{"formula": "TiSr₄N₄", "sg": "P-1", "xc": "DFT-r2SCAN", "volume [Å³/atom]": 18}
{"formula": "Na₃SbO₉P₂", "sg": "P2₁2₁2₁", "xc": "DFT-r2SCAN", "volume [Å³/atom]": 13}
{"formula": "Ir₁₀VTa", "sg": "Imm2", "case": "biaxially strained by +1.2% in the (001) plane", "xc": "PET-OMat-S (machine-learned potential)", "volume [Å³/atom]": 15}
{"formula": "B11 AuTi", "measured": "AuTi (Pm-3m): volume 17.23 Å³/atom (diffraction)", "xc": "r2SCAN+SOC", "volume [Å³/atom]": 17}
{"formula": "Zn₂Mg₄Ba₃Sb₆", "sg": "P31m", "case": "[11-20] axis strained uniaxially by -0.8%", "xc": "DFT-PBEsol", "volume [Å³/atom]": 30}
{"formula": "SrNa₂S₂", "sg": "P-3m1", "xc": "DFT (LDA)", "volume [Å³/atom]": 23}
{"formula": "Cs2Pu3RuO12", "sg": "P-1", "xc": "r2SCAN+U", "volume [Å³/atom]": 18}
{"formula": "GeSeS", "sg": "P2/m", "xc": "DFT (LDA)", "volume [Å³/atom]": 20}
{"formula": "AlTi₄C₂As", "sg": "P-6m2", "xc": "DFT-r2SCAN", "volume [Å³/atom]": 14}
{"formula": "AlTh₄As₃", "sg": "P2/c", "xc": "r2SCAN+rVV10", "volume [Å³/atom]": 28}
{"formula": "CaGe₂P₂", "sg": "R-3m", "xc": "r2SCAN+rVV10", "volume [Å³/atom]": 20}
{"formula": "AuRhMn₂", "sg": "Pmmm", "xc": "DFT-r2SCAN", "volume [Å³/atom]": 15}
{"formula": "Ir3CuAl3", "sg": "R3m", "case": "-3.6% biaxial strain in the (10-10) plane", "xc": "DFT-PBEsol", "volume [Å³/atom]": 13}
{"formula": "KF₆H", "sg": "C2/m", "xc": "DFT-r2SCAN", "volume [Å³/atom]": 15}
{"formula": "Bi₆Sn₃SbAs₂", "sg": "C2/m", "xc": "vdW-DF2", "volume [Å³/atom]": 35}
{"formula": "LiNaK₂TeSe", "sg": "I2₁2₁2₁", "xc": "DFT-r2SCAN", "volume [Å³/atom]": 30}
{"formula": "Bi₂ZnHf₆", "sg": "P-62m", "xc": "DFT-r2SCAN", "volume [Å³/atom]": 22}
{"formula": "TlKSe₂", "sg": "I4/mcm", "xc": "DFT-HSE06", "volume [Å³/atom]": 30}
{"formula": "Mg₆SSeTe₄", "sg": "P3m1", "xc": "SevenNet-l3i5+D3(BJ) (machine-learned potential)", "volume [Å³/atom]": 30}
{"formula": "CaPo", "sg": "Fm-3m", "xc": "DFT-PBEsol", "volume [Å³/atom]": 34}
{"formula": "Sn₂Ge₂SSe₃", "sg": "Pm", "case": "4/4 superlattice", "xc": "rev-vdW-DF2", "volume [Å³/atom]": 25}
{"formula": "RuNb₃CN₂", "sg": "Imm2", "xc": "DFT-PBEsol", "volume [Å³/atom]": 12}
{"formula": "Sn₂Ti₁₄O₃", "sg": "C2/m", "xc": "DFT-r2SCAN", "volume [Å³/atom]": 15}
{"formula": "Ga₅AgSe₈", "sg": "P-42m", "xc": "r2SCAN+rVV10", "volume [Å³/atom]": 24}
{"formula": "CdZn2O3", "sg": "Cmc21", "xc": "DFT-PBEsol", "volume [Å³/atom]": 13}
{"formula": "RuLiZn2", "sg": "Fm-3m", "xc": "DFT-HSE06", "volume [Å³/atom]": 13}
{"formula": "Ni₄Pt₄RuFe", "sg": "P4mm", "xc": "DFT-HSE06", "remark": "doubtful", "volume [Å³/atom]": 13}
{"formula": "D024 Pd₃Zr", "sg": "P6₃/mmc", "measured": "volume 15.74 Å³/atom (diffraction)", "xc": "r2SCAN0", "volume [Å³/atom]": 16}
{"formula": "InCl₂", "sg": "Pnna", "xc": "r2SCAN+rVV10", "volume [Å³/atom]": 30}
{"formula": "Sc2IrIn", "sg": "P4/mmm", "xc": "DFT-r2SCAN", "volume [Å³/atom]": 20}
{"formula": "TaNbW", "sg": "C2/m", "xc": "DFT-r2SCAN", "volume [Å³/atom]": 17}
{"formula": "Te", "sg": "P3₁21", "measured": "volume 33.94 Å³/atom (diffraction)", "xc": "PBEsol+D3", "remark": "doubtful: it relaxed to a cell whose proportions differ from the given one's by over 8%", "volume [Å³/atom]": 31}